Benchmark for cubic ScN

### Lattice thermal conductivity at 300 K
| source | value | notes |
|---|---|---|
| r2SCAN | 39 W/(m K) | calculated |
| Boltzmann equation in r²SCAN | 39.35 W/(m K) | calculated |
| lab | 27.9 W/(m K) | thermal conductivity, cubic |

### Cohesive energy
| source | value | notes |
|---|---|---|
| AFQMC, on the r²SCAN structure | 6.41 eV/atom | calculated |
| the RPA on formation and cohesion (on PBEsol's orbitals) | 6.28 eV/atom | calculated |
| r²SCAN+rVV10 | 6.76 eV/atom | calculated |
| RPA, on the r²SCAN structure | 6.45 eV/atom | calculated |
| the RPA on formation and cohesion (on r²SCAN's orbitals) | 6.45 eV/atom | calculated |
| PBE | 6.6 eV/atom | calculated |
| the RPA on formation and cohesion (on PBE's orbitals) | 6.3 eV/atom | calculated |
| AFQMC on cohesion (with the RPA's size correction) | 6.4 eV/atom | calculated |
| r2SCAN | 6.59 eV/atom | calculated |
| lab | 6.7 eV per atom | rock-salt |

### Bulk modulus
| source | value | notes |
|---|---|---|
| optB86b-vdW | 209.7 GPa | calculated |
| PET-OMat-S+D3(BJ) (machine-learned potential) | 203 GPa | calculated |
| rVV10 | 198.3 GPa | calculated |
| MACE-MPA-0 (machine-learned potential) | 192.4 GPa | calculated |
| PET-OMAD-S (machine-learned potential) | 193.9 GPa | calculated |
| MS2 | 218.6 GPa | calculated |
| PBEsol | 214.1 GPa | calculated |
| PBE | 199.1 GPa | calculated |
| LDA | 220.7 GPa | calculated |
| r2SCAN | 213.2 GPa | calculated |
| revTPSS | 207.5 GPa | calculated |
| revPBE | 190.6 GPa | calculated |
| SevenNet-l3i5 (machine-learned potential) | 198.4 GPa | calculated |
| r²SCAN+D3(BJ) | 218.5 GPa | calculated |
| lab | 221 GPa | powder, synchrotron XRD in a diamond anvil cell to 53.9 GPa |

### Entropy at 300 K
| source | value | notes |
|---|---|---|
| PBEsol | 29.7 J/(K mol ScN) | calculated |
| LDA | 28.48 J/(K mol ScN) | calculated |
| PBE | 31.18 J/(K mol ScN) | calculated |
| PET-OMAD-S (machine-learned potential) | 29.6 J/(K mol ScN) | calculated |
| r2SCAN | 29.7 J/(K mol ScN) | calculated |
| lab | 30 J/(mol K) | standard entropy |
| lab | 29.7 J/(mol K) | standard entropy, 298.15 K |

### Debye temperature
| source | value | notes |
|---|---|---|
| MACE-MPA-0 (machine-learned potential) | 899.9 K | calculated |
| PBE+SOC | 880.6 K | calculated |
| rVV10 | 879.1 K | calculated |
| vdW-DF-cx | 902.9 K | calculated |
| vdW-DF2 | 840.8 K | calculated |
| PBE | 880.3 K | calculated |
| r2SCAN | 914.3 K | calculated |
| PBEsol | 905.7 K | calculated |
| WC | 906.9 K | calculated |
| MS2 | 926.2 K | calculated |
| LDA | 926.6 K | calculated |
| rev-vdW-DF2 | 898.5 K | calculated |
| r²SCAN+SOC | 915.7 K | calculated |
| CHGNet 0.3.0 (machine-learned potential) | 586.5 K | calculated |
| lab | 721 K | - |

### Band gap
| source | value | notes |
|---|---|---|
| HSE12 | 1.22 eV | calculated |
| r²SCAN+D3 | 0.31 eV | calculated |
| r2SCAN | 0.33 eV | calculated |
| DD-RSH-CAM | 0.95 eV | calculated |
| GW (G0W0 from PBE) | 0.73 eV | calculated |
| PBE0 | 1.57 eV | calculated |
| revTPSS | 0.00 eV | calculated |
| HSE06 | 0.91 eV | calculated |
| LDA | 0.00 eV | calculated |
| PBEsol | 0.00 eV | calculated |
| DD-r²SCANH | 0.88 eV | calculated |
| PBE | 0.00 eV | calculated |
| BLYP | 0.15 eV | calculated |
| optB86b-vdW | 0.00 eV | calculated |
| lab | 0.9 eV | - |
| lab | 1.2 eV | rock salt, ARPES |